| formula | symmetry | system | lab value | method | remark | result |
|---|---|---|---|---|---|---|
| AgHg2InTe4 | I-42m | valence-band holes | - | r2SCAN + spin-orbit coupling | The undoped crystal's own electrons and holes change the coefficient by 10 μV/K or more up to 10¹⁹ per cm³ at 300 K, up to 10¹⁹ at 600 K and up to 10²⁰ at 900 K, and the second set's often at heavier doping and lower temperature too. Those values, of which some even have their sign reversed, hang on the gap, and on giving electrons and holes the same relaxation time. r2SCAN usually makes a gap too narrow. HSE06 gives these bands a gap of 0.25 eV | Seebeck coefficient at 900 K (doping 1e+18 per cm³) -51 μV/K; Seebeck coefficient at 900 K (doping 1e+19 per cm³) 21 μV/K; Seebeck coefficient at 900 K (doping 1e+20 per cm³) 193 μV/K; Seebeck coefficient at 900 K (doping 1e+21 per cm³) 88 μV/K |
| As2O3 | R3m | (11-20) surface | - | r2SCAN+rVV10 | - | surface energy 0.09 J/m2 |
| Ag3Pt5 | Amm2 | - | - | WC | - | density of states within about 0.4 eV of the Fermi level 0.852 states/eV per atom |
| DyHBr2 | R3m | - | - | r2SCAN+rVV10 shifted to the HSE06 gap | - | refractive index at long wavelengths 2.09; electronic permittivity 4.37; refractive index at 589 nm 2.15; birefringence at long wavelengths 0.073; birefringence at 589 nm 0.087; Abbe number 25 |
| NOClF4 | I4cm | at 3 gigapascals | - | rVV10 | - | volume 12.9 Å³/atom |
| Zn3In2Se6 | P3m1 | neutral Cu interstitial, 33-atom cell | - | PBE0 | - | calculated widest gap near the Fermi level 0.794 eV; calculated gap between filled and empty levels 0.000 eV |
| La4N2S2Se | C2/m | - | - | DFT-HSE06 | - | density 5.194 g/cm³; mean distance to the nearest neighbour 2.508 Å; lattice constant a 13.81 Å; lattice constant b 4.100 Å; lattice constant c 10.71 Å; β of the conventional cell 130.0 ° |
| germanium arsenide | Pbam | - | GeAs (monoclinic layered, C2/m): band gap = 0.8 eV (single crystal, 77 K, scanning tunnelling spectroscopy) | DFT-HSE06 | - | calculated band gap 1.65 eV |
| Cu5ZnAl2 | I4/mmm | - | - | DFT-r2SCAN | - | plasma frequency 8.15 eV; rms Fermi velocity 11.5 ×10⁵ m/s; resistivity times mean free path 8.74 ×10⁻¹⁶ Ω m²; lowest plasma frequency 8.02 eV; highest plasma frequency 8.21 eV; resistivity times mean free path along best axis 8.53 ×10⁻¹⁶ Ω m² |
| Sc3Zr3FeSb2 | P-62m | - | - | DFT-r2SCAN | - | interband ε2 (0.5 eV) 55; interband ε2 (0.75 eV) 43; interband ε2 (1 eV) 30; interband ε2 (1.25 eV) 25; interband ε2 (1.5 eV) 21; interband ε2 (2 eV) 17 |
| Ca6HfS8 | Fm-3m | - | - | DFT-PBEsol | - | volume 23.3 Å³/atom |
| C2H5FeN2O2S | P21/c | - | - | r2SCAN+rVV10 | - | mean Bader basin volume (Fe) 10.8 Å³; mean Bader basin volume (C) 9.4 Å³; mean Bader basin volume (O) 16.3 Å³; mean Bader basin volume (N) 12.5 Å³; mean Bader basin volume (H) 6.5 Å³; mean Bader basin volume (S) 25.0 Å³ |
| magnesium sulfide | - | Schottky pair, rock-salt | - | RPA+ on r2SCAN's orbitals | not checked against measurements | formation energy (far apart and fully charged) 4.07 eV |
| AuInS2 | P63/mmc | 600 K | - | DFT-r2SCAN | - | lattice thermal conductivity within one 100 nm grain (a) 1.8 W/(m K); lattice thermal conductivity within one 100 nm grain (b) 1.8 W/(m K); lattice thermal conductivity within one 100 nm grain (c) 4.2 W/(m K) |
| ScNi4Au | F-43m | - | - | DFT-r2SCAN | - | energy of formation -0.38 eV/atom |
| Na4Fe2(PO4)3 | R-3c | - | - | r2SCAN+U | - | field gradient Vzz (Fe) -8.43 ×10²¹ V/m²; field gradient's asymmetry (Fe) 0.00; field gradient Vzz (P) 0.70 ×10²¹ V/m²; field gradient's asymmetry (P) 0.18 |
| LiTl2AgS4 | I-4 | - | - | r2SCAN+rVV10 | - | distance to the next valence band 0.00 eV |
| SrF2(111) on LaOS(110) | - | - | - | r2SCAN+rVV10 | - | work of separation 0.480 J/m²; shortest distance across 2.46 Å; interface dipole -0.0472 eV |
| tin dioxide | P42/nmc | - | SnO2 (cassiterite, P42/mnm): density = 6.993 g/cm³ | DFT-HSE06 | - | density 7.335 g/cm³; mean distance to the nearest neighbour 2.010 Å; lattice constant a 3.540 Å; lattice constant c 5.446 Å; mean distance from Sn to its 4 nearest neighbours 2.010 Å |
| C17H21N | P-1 | - | - | r2SCAN+rVV10 | - | shear modulus 4.7 GPa; Young's modulus 12.3 GPa; Poisson ratio 0.31; density 1.25 g/cm³; hydrostatic bulk modulus 10.5 GPa; universal anisotropy index 4.3 |
| C14H10N4O6 | P21/c | - | - | r2SCAN+rVV10 shifted to the HSE06 gap | - | refractive index at 589 nm (along b) 1.69; refractive index at 589 nm (at 4° from a) 1.95; refractive index at 589 nm (nearly perpendicular to the ab plane) 2.37 |
| 1L-MoTeS/1L-PtTe2 | - | - | - | r2SCAN+rVV10 with HSE06 band edges | unreliable, as it has next to no gap; this method failed a lab check: barrier for holes | hole barrier from the lower sheet into the upper 1.409 eV |
| InSiO3 | P-31m | (11-20) facet, 9.5 Å thin film | - | DFT-HSE06 | - | surface energy 0.94 J/m2 |
| SrHOBr | P63mc | (11-20) surface, 10.4 Å film | - | WC | doubtful: it includes the strain energy of another functional's geometry | surface energy 0.39 J/m2 |